Calculated properties

Li4Bi2O5 (P-1) was studied in DFT-r2SCAN, where its average Bader volume of Li equals 3.1 Å^3, its average Bader volume of Bi equals 21.5 Å^3 and its average Bader volume of O equals 17.3 Å^3. Within DFT-r2SCAN, Hf2AuZn2 (P4/mbm) is found to have a Hf 5d orbital occupancy per atom of 3.4, a band center ε_5d − E_F of occupied Hf states of -1.96 eV, an Au 5d orbital occupancy per atom of 9.6, a band center ε_5d − E_F of occupied Au states of -5.05 eV, a Zn 3d orbital occupancy per atom of 9.9 and a band center ε_3d − E_F of occupied Zn states of -7.47 eV. Within HISS, CaWO4 (I41/a) is found to have a calculated smallest direct gap of 6.487 eV. The (11-20) facet of Cd2HgO3 (R-3m) (6.8 Å thick) was studied in vdW-DF2, where its surface electron affinity equals 4.89 eV. V on In's site in InAl3As4 (P-43m) was studied in r2SCAN with HSE06 band edges, where its donor level (+/0) above E_v equals 0.02 eV, its donor ionization energy (+/0) equals 2.16 eV, its acceptor ionization energy (0/-) equals 1.70 eV and its acceptor level (0/-) below E_c equals 0.48 eV. Within TASK, Re2GaC (P63/mmc) (at 10 GPa) is found to have an electronic density of states near the Fermi level (within about 0.2 eV) of 0.694 states/eV per atom. BaCu2O2 (I41/amd) was studied in MACE-MPA-0 (machine-learned potential), where its volume per atom equals 16.9 A^3/atom. When BaCu2O2 (I41/amd) is measured, the volume is 16.48 Å³/atom (diffraction). Within DFT-r2SCAN, CoRh2Ir9 (P4/mmm) is found to have a cobalt 3d density of states at the Fermi energy per eV per cobalt atom of 0.88, a rhodium 4d density of states at the Fermi energy per eV per rhodium atom of 0.91 and an iridium 5d density of states at the Fermi energy per eV per iridium atom of 0.90. Within DFT-r2SCAN, TiCr3Al2 (P4/mmm) (remark: doubtful) is found to have a softest optical mode frequency at q = 0 (negative if unstable) of 164.6 cm^-1. Within DFT-r2SCAN, Y4MgIrSi2 (I4/mcm) is found to have a D_calc of 5.65 g/cm^3, an energy relative to competing phases of 75 meV/atom, an atomization energy per atom of 5.04 eV atom⁻¹ and a total density of states (TDOS) at E_F of 0.28 per eV per atom. Within DFT-r2SCAN, SrIr2 (Fd-3m) is found to have a shear modulus of 60.6 GPa, an elastic modulus (E) of 162 GPa, a Poisson's ratio ν of 0.33, a D_calc of 13.7 g/cm^3, a B of 160 GPa and an elastic anisotropy (universal index) of 0.04. Experimentally, it has a bulk modulus of 148.7 GPa (cubic Laves phase C15 (MgCu2 type)). Rb2HgPdF6 (Fm-3m) was studied in DFT-r2SCAN, where its magnetic moment equals 0.00 μ_B/atom. Within DFT-r2SCAN, Mg5RhPt4 (P4/mmm) (remark: elastically unstable) is found to have an elastic modulus c11 of 98.2 GPa, an elastic modulus c12 of 179 GPa, an elastic modulus c13 of 111 GPa, an elastic modulus c33 of 204 GPa, an elastic modulus c44 of 83.8 GPa and an elastic modulus c66 of 89.3 GPa. BaCa3Pt (Pmn21) was studied in r2SCAN+rVV10, where its density of states at the Fermi energy equals 0.60 per eV per atom. Within DFT-r2SCAN, Ni2GaGe (Pmm2) is found to have a formation enthalpy of -0.34 eV atom⁻¹. Pt4Pd5Au3 (Cm) was studied in DFT-PBEsol, where its volume per atom equals 15.3 A^3/atom. F_S in AgGaGeS4 (I-4) (at the allowed chemical potentials that minimize its formation energy) was studied in r2SCAN with HSE06 band edges, where its formation energy at the VBM for charge state +1 equals -0.20 eV, its formation energy at the VBM for charge state 0 equals 1.50 eV and its formation energy at the VBM for charge state -1 equals 2.92 eV. AlB2-type CaGa2 (P6/mmm) was studied in DFT-r2SCAN, where its average interband contribution to Im(ε) in the 800–2500 nm range equals 11. Within HSE06, of the electrons alone, at long wavelengths, Ca4Nb2O9 (P21/c) is found to have a birefringence δ of 0.054 and an index of refraction (n) of 1.983. Within DFT-r2SCAN, Sc2Se3 (Fddd) is found to have a formation enthalpy of -1.97 eV atom⁻¹. HfMoC2 (R-3m) was studied in DFT-r2SCAN, where its calculated bandgap equals 0.00 eV. Within DFT-r2SCAN, Y2Zr3Zn2 (R3m) is found to have an Y 4d orbital occupancy per atom of 2.4, a band center ε_4d − E_F of occupied Y states of -1.63 eV, a Zr 4d orbital occupancy per atom of 3.2, a band center ε_4d − E_F of occupied Zr states of -1.45 eV, a Zn 3d orbital occupancy per atom of 9.9 and a band center ε_3d − E_F of occupied Zn states of -7.23 eV. Within DFT-HSE06, VMo2PtSe8 (P2/m) (remark: doubtful) is found to have a magnetic moment of 0.14 μ_B/atom. wolframite-type ScTaO4 was studied in DFT-HSE06, where its calculated bandgap equals 5.86 eV. Within DFT-r2SCAN, CuAl5 (P4/mmm) is found to have a D_calc of 3.667 g/cm^3, an avg. NN distance r_NN of 2.694 Å, a unit-cell parameter a of 2.818 Å, a c-axis lattice parameter of 11.31 Å and a mean interatomic distance between copper and its 12 nearest neighbouring atoms of 2.665 Å. AgCuAl2O4 (P-6m2) was studied in r2SCAN + SOC (remark: The undoped crystal's own electrons and holes change the coefficient by 10 μV/K or more up to 10¹⁸ per cm³ at 900 K, and the second set's often at heavier doping and lower temperature too. Those values hang on the gap, and on giving electrons and holes the same relaxation time. r2SCAN usually makes a gap too narrow. HSE06 gives these bands a gap of 2.34 eV), where its intrinsic electrical conductivity in the a direction divided by the relaxation time at 900 K equals 0.0060 ×10¹⁸ per Ω m s and its relaxation-time-normalized electrical conductivity of the undoped crystal parallel to the c axis at 900 K equals 0.0088 ×10¹⁸ per Ω m s. TiV2Ge2 (P4/mbm) was studied in LDA (VWN), where its electronic density of states near the Fermi level (within about 0.4 eV) equals 0.628 states/eV per atom. Within DFT-r2SCAN, CaRu2CP (Cmcm) is found to have a volume per atom of 14.7 A^3/atom. Al4CO4 (Cmc21) was studied in DFT-r2SCAN, where its single-axis rms displacement u_rms (Al, 298 K) equals 0.064 Å, its single-axis rms displacement u_rms (C, 298 K) equals 0.066 Å and its single-axis rms displacement u_rms (O, 298 K) equals 0.076 Å. Zr6RuN (P-1) was studied in DFT-r2SCAN, where its V_zz(Ru) equals 13.1 ×10²¹ V/m², its (V_xx − V_yy)/V_zz at the Ru site equals 0.06, its magnitude of the Ru quadrupole coupling constant equals 146 MHz, its highest-frequency Ru NQR line equals 43.8 MHz, its V_zz(N) equals 1.38 ×10²¹ V/m² and its (V_xx − V_yy)/V_zz at the N site equals 0.95. Within r2SCAN+rVV10, neutral Mn_Cr in MnCr2TeO8 (Cmmm) (simulation box of 24 atoms) (remark: not the ground state) is found to have an electronic density of states near the Fermi level (within about 0.4 eV) of 0.194 states/eV per atom, a cell spin magnetic moment of 19 μ_B and a maximum site-projected spin moment of 3.084 μ_B. Ag2TiSiO5 (P4/nmm) was studied in DFT-r2SCAN, where its hole effective mass in the ab plane equals 1.4 m0 and its c-axis hole mass m_h,c equals 1.2 m0.